r²SCAN+rVV10 predicts that lutetium nickelate in Pnma has a calculated smallest direct gap of 0.36 eV. HSE06 gives Sr4CaO9 in I4/mmm a calculated smallest direct gap of 4.23 eV, a ρ of 4.50 g/cm3 and a formation energy with respect to competing phases of 59 meV per atom. r2SCAN gives KNiPO4·H2O in Pmn21 a calculated smallest direct gap of 3.10 eV. r²SCAN+rVV10 predicts that RbMnFeS3 in C2/c has a calculated smallest direct gap of 0.54 eV. HSE06 predicts that GaTeI in Pnnm has a calculated smallest direct gap of 2.37 eV. HSE06 gives CrRb3N3 in Cmcm a calculated smallest direct gap of 0.56 eV. Experiment gives Li2CdSnSe4 (Pna21) a band gap of 2.2 eV (powder, diffuse reflectance). Experiment gives Li2CdSnSe4 (orthorhombic) a density of 4.511 g/cm³ (calculated from X-ray cell). HSEsol gives Li2CdSnSe4 in Pmn21 a calculated smallest direct gap of 2.26 eV, a calculated band gap with SOC of 2.14 eV, a ρ of 4.56 g/cm3 and a formation energy with respect to competing phases of -20 meV per atom. In the lab, BN (hexagonal (h-BN), P63/mmc) shows a smallest direct gap of 6.45 eV (film, doped, 300 K, photocurrent excitation spectroscopy). HSE06 gives h-boron nitride a calculated smallest direct gap of 6.02 eV. HSE06 gives Bi4O5Se in C2/m a calculated smallest direct gap of 1.39 eV. r²SCANh gives tristrontium uranate in P21/c a calculated smallest direct gap of 3.58 eV, a calculated band gap with SOC of 3.23 eV, a ρ of 6.17 g/cm3 and a formation energy with respect to competing phases of 6 meV per atom. HSE06 gives AlAuS2 in P3m1 a calculated smallest direct gap of 2.42 eV and a ρ of 6.59 g/cm3. r²SCAN+D3 predicts that OsC3O3I3 in P-1 has a calculated smallest direct gap of 1.28 eV.